Ca4AuCu3 in Pmm2 by LDA → mean atomic volume 22 Å^3/atom
monoclinic MnWCo3 in Cc, no. 9 by PBEsol → mean atomic volume 11 Å^3/atom
rock-salt magnesium telluride by HSEsol → mean atomic volume 26 Å^3/atom; vs measured: MgTe (P63mc): volume 32.42 Å³/atom (diffraction)
Sr2HgO2Cl2 in C2/m, -0.5% biaxial strain in the (001) plane by PBEsol → mean atomic volume 21 Å^3/atom
triclinic BaSrGdNbO6 in P-1, no. 2 by r2SCAN → mean atomic volume 15 Å^3/atom
tetragonal Y5GaSe4 in I4/m, no. 87 by r2SCAN → mean atomic volume 24 Å^3/atom
rhombohedral TiMoS4 in R3m, no. 160, [1-100] axis strained uniaxially by -0.8% by LDA → mean atomic volume 17 Å^3/atom
cubic MgCr4S8 in F-43m, no. 216 by r2SCAN → mean atomic volume 19 Å^3/atom
cubic TiIr2Al in Fm-3m, no. 225 by r2SCAN → mean atomic volume 14 Å^3/atom
CdHg2Se3 in Cc by Stillinger-Weber (force field) → mean atomic volume 28 Å^3/atom
rhombohedral TlBiF4 in R-3m, no. 166 by PBEsol (remark: doubtful: two programs disagree under PBEsol) → mean atomic volume 18 Å^3/atom
La2Ni3IrSi4 in P4mm by r2SCAN → mean atomic volume 17 Å^3/atom